CaF₂(111) [Fm3̄m]/BN(0001) [P6₃/mmc], fit 2; r2SCAN+rVV10 with HSE06 band edges; VBM of CaF₂ relative to BN: -2.95 eV; CBM of CaF₂ relative to BN: 1.02 eV
Co1 O8 Pb1 S2 (C2/m); r2SCAN+U shifted to the HSE06 gap; lowest photon energy with direct absorption coefficient α_dir ≥ 1 μm⁻¹: 5.72 eV; calculated optical absorption onset relative to E_g: 0.92 eV; lowest photon energy with direct absorption coefficient α_dir ≥ 10 μm⁻¹: 6.44 eV; coefficient of direct absorption for 589 nm light: 0.00 per μm; ideal solar conversion efficiency of a 0.5 micron thick PV cell without phonon-assisted absorption: 0.0 %
As3 Cd4 K1 (R3̄m), negative charge carriers (e⁻); r2SCAN + spin-orbit coupling (remark: The undoped crystal's own electrons and holes change the coefficient by 10 μV/K or more up to 10¹⁹ per cm³ at 300 K, up to 10¹⁹ at 600 K and up to 10¹⁹ at 900 K, and the second set's often at heavier doping and lower temperature too. Those values hang on the gap, and on giving electrons and holes the same relaxation time. r2SCAN usually makes a gap too narrow); Seebeck coefficient S at T = 300 K and doping concentration 1e+18 cm⁻³: -114 μV/K; Seebeck coefficient S at T = 300 K and doping concentration 1e+19 cm⁻³: -127 μV/K; Seebeck coefficient S at T = 300 K and doping concentration 1e+20 cm⁻³: -19 μV/K
As1 Ca1 N1 Pb2 (P4/mmm); PET-OMat-S (machine-learned potential); cell volume per atom: 24.2 Å^3/atom
Ag1 Al1 Cd2 S4 (I4̄2m), valence-band holes; r2SCAN + spin-orbit coupling; Seebeck coefficient S at T = 600 K and doping concentration 1e+18 cm⁻³: 797 μV/K; Seebeck coefficient S at T = 600 K and doping concentration 1e+19 cm⁻³: 599 μV/K; Seebeck coefficient S at T = 600 K and doping concentration 1e+20 cm⁻³: 401 μV/K; Seebeck coefficient S at T = 600 K and doping concentration 1e+21 cm⁻³: 202 μV/K
Cu2InAlSe2S2 (C2), at 300 K; DFT (r2SCAN); median mean free path of heat carriers: 180 nm; median velocity of the phonons responsible for heat conduction: 2.5 km s⁻¹; median heat-carrier lifetime: 59 ps
Al2 Au2 Ba1 (I4/mmm); DFT (r2SCAN); principal EFG component V_zz at the Ba site: -5.62 ×10²¹ V/m²; EFG asymmetry (Ba): 0.00; Ba quadrupolar coupling constant C_Q (absolute value): 32.1 MHz; frequency of the uppermost Ba NQR line: 16.0 MHz; principal EFG component V_zz at the Al site: 0.71 ×10²¹ V/m²; EFG asymmetry (Al): 0.00
Mn3Ni2 (P4/mmm); DFT (r2SCAN) (remark: metallic, and in good metals electrons carry most of the heat); ratio of bulk to shear moduli (K/G): 1.56; longitudinal speed of sound: 5.70 km s⁻¹; transverse elastic wave velocity v_t: 3.35 km s⁻¹; Debye-averaged speed of sound: 3.71 km s⁻¹; θ_Debye: 472 K; theoretical minimum κ_L: 1.3 W/m-K
F4 H2 Mn1 (Fddd); hybrid DFT (HSE06); size of the largest magnetic moment inside any manganese atomic sphere: 4.39 Bohr magnetons
Ba1 Ca1 Mg1 P1 Sb1 (Cmc2₁); r2SCAN+rVV10; band gap pressure coefficient: -28.5 meV/GPa; calculated derivative of the band gap with respect to ln V: 1.15 eV; calculated volume deformation potential of the minimum direct band gap: 2.71 eV; hydrostatic bulk modulus: 40.3 GPa
c-boron nitride, biaxial ε_∥ = +2.4%, (110) plane; GFN1-xTB (tight binding); cell volume per atom: 6.1 Å^3/atom [experiment: unstrained BN (F-43m): volume = 5.91 Å³/atom (diffraction)]
Ag2Cu3F10 (P1); r2SCAN+U; energy above the convex hull: 87 meV/atom; density ρ: 5.14 g/cm³
hafnium zirconate (HfZrO₄) (P2₁/c); a search for hops corrected in HSE06 (with a learned potential, which alone relaxed some or all structures); copper interstitial migration energy along the most favorable pathway (HSE06): 0.18 eV
B6 Co12 Y1 (R3̄m); DFT (r2SCAN); enthalpy of formation: -0.25 eV per atom
HgCdO₂(100) [C2/m] covered by TiW(110) [Fd3̄m] [bcc (110)]; r2SCAN+rVV10; shortest nearest-neighbor distance across the interface: 1.81 Å; interface dipole potential: -0.02 eV
Gd1 Se6 Tl9 (I4/m); r2SCAN+rVV10; Tl 6s PDOS per atom integrated over occupied states: 1.7; occupied Tl 6s band center relative to the valence band maximum: -5.15 eV; Tl 6p PDOS per atom integrated over occupied states: 1.1; Gd 5d PDOS per atom integrated over occupied states: 1.8; Gd 4f PDOS per atom integrated over occupied states: 7.1; occupied Gd 4f band center relative to the valence band maximum: -5.34 eV
Al1 Ge1 Mn6 (P4/mmm); DFT (r2SCAN); ratio of absorption cross-section to particle volume for a small sphere suspended in water at wavelengths of 400 to 700 nm: 15 μm²/μm³; ratio of absorption cross-section to particle volume for a small sphere suspended in water at wavelengths of 700 to 1350 nm: 4.8 μm²/μm³
cadmium metagermanate perovskite (Pnma); DFT (r2SCAN); average Bader volume of Cd: 12.7 Å³; average Bader volume of Ge: 6.1 Å³; average Bader volume of O: 10.8 Å³
WMnIr2 (P4/mmm); DFT (r2SCAN); ρλ along the worst axis: 9.97 ×10⁻¹⁶ Ω m²; spin polarization of the current: -23 %
D022 VPt₃, uniaxially strained by +0.75% along [110]; DFT (r2SCAN); lowest ω_opt(Γ) (< 0 if imaginary): 110.5 cm⁻¹
Hg1 Se3 Te4 Zn6 (R3m); Stillinger-Weber (force field); lowest ω_opt(Γ) (< 0 if imaginary): 23.81 cm⁻¹
YGe(010) [Cmcm] covered by PrB₆(111) [Pm3̄m]; r2SCAN+rVV10; interfacial work of separation: 1.66 J m-2; shortest nearest-neighbor distance across the interface: 2.15 Å; contact potential difference Φ(PrB₆) − Φ(YGe): -0.38 eV
scandium disilicide (ScSi₂) (C2/m); SCAN+rVV10 (remark: doubtful: it includes the strain energy of another functional's geometry); enthalpy of formation: -0.24 eV per atom
Y4Rh9Ge5 (R-3m), (10-11) surface, ending in half a plane of Rh over Y, Rh and Y; DFT (r2SCAN); direction-averaged surface stress (tensile positive): 1.5 N/m
Ba3YRh2O9 (P-3m1); DFT (r2SCAN); Ba 5d partial density of states at the Fermi level per eV per Ba atom: 0.070; Y 4d partial density of states at the Fermi level per eV per Y atom: 0.029; Rh 4d partial density of states at the Fermi level per eV per Rh atom: 1.23; O 2p partial density of states at the Fermi level per eV per O atom: 0.23
N2 S1 Se2 Y4 (C2/m), valence-band holes; r2SCAN + spin-orbit coupling; Seebeck coefficient S at T = 900 K and doping concentration 1e+18 cm⁻³: 691 μV/K; Seebeck coefficient S at T = 900 K and doping concentration 1e+19 cm⁻³: 493 μV/K; Seebeck coefficient S at T = 900 K and doping concentration 1e+20 cm⁻³: 300 μV/K; Seebeck coefficient S at T = 900 K and doping concentration 1e+21 cm⁻³: 137 μV/K
B2 Fe4 Sc1 (Cmmm); DFT (r2SCAN); ω_p: 4.45 eV; rms band velocity at the Fermi level: 4.01 ×10⁵ m/s; electrical resistivity times electron MFP: 10.9 ×10⁻¹⁶ Ω m²; ħω_p,min: 3.86 eV; largest principal plasma frequency: 4.86 eV; resistivity–mean free path product along the best axis: 9.32 ×10⁻¹⁶ Ω m²
Be4 Li1 Na3 Sb4 (P3̄m1), H at an interstitial site; the study of a defect (r2SCAN, against HSE06's band edges); E_form (mid-gap Fermi level, growth conditions favoring the defect): 0.91 eV
amorphous As₅Se₆₃Te₃₂; r2SCAN+rVV10 (remark: a learned potential made the glass); density ρ: 4.89 g/cm³
As1 Pd1 S1 (Pca2₁); DFT (r2SCAN); spectral reflectance R(λ) at 450 nm: 42 %; spectral reflectance R(λ) at 550 nm: 44 %; spectral reflectance R(λ) at 633 nm: 50 %; spectral reflectance R(λ) at 650 nm: 50 %
anhydrous magnesium sulfate (MgSO₄) (Cmcm), F at the O position, 8f site at (0, 0.25, 0.06); r2SCAN with HSE06 band edges; no. of unpaired electrons for defect charge +1: 0.00; no. of unpaired electrons for defect charge 0: 1; no. of unpaired electrons for defect charge -1: 0.00
LaPd8 (I4/mmm); DFT (r2SCAN); La 5d PDOS per atom integrated over occupied states: 2.1; lanthanum 5d band centre (filled states only, Fermi level at zero): -2.85 eV; La 4f PDOS per atom integrated over occupied states: 0.3; lanthanum 4f band centre (filled states only, Fermi level at zero): -2.00 eV; Pd 4d PDOS per atom integrated over occupied states: 9.3; palladium 4d band centre (filled states only, Fermi level at zero): -2.31 eV